{"formula": "ZnGa", "sg": "Cmcm, orthorhombic", "case": "pH: 7", "xc": "a Pourbaix diagram (r2SCAN, with tabulated energies of ions and oxides)", "ΔG_pbx (pH 7, 1.23 V) [eV per atom]": 4.44, "fraction of non-O, non-H atoms dissolved or released as gas at pH 7 and 1.23 V [%]": 25, "volume of O-bearing solid corrosion products normalized to the volume of material consumed (pH 7, 1.23 V)": 1.1}
{"formula": "neodymium aluminate (NdAlO3)", "sg": "R-3c, rhombohedral", "case": "pH: 7", "xc": "a Pourbaix diagram (r2SCAN, with tabulated energies of ions and oxides)", "ΔG_pbx (pH 7, 1.23 V) [eV per atom]": 0.06, "fraction of non-O, non-H atoms dissolved or released as gas at pH 7 and 1.23 V [%]": 50}
{"formula": "silicon dioxide (SiO2)", "sg": "I-42d, tetragonal", "case": "pH: 7", "xc": "a Pourbaix diagram (r2SCAN, with tabulated energies of ions and oxides)", "ΔG_pbx (pH 7, 1.23 V) [eV per atom]": 0.05, "fraction of non-O, non-H atoms dissolved or released as gas at pH 7 and 1.23 V [%]": 100, "volume of O-bearing solid corrosion products normalized to the volume of material consumed (pH 7, 1.23 V)": 0.0}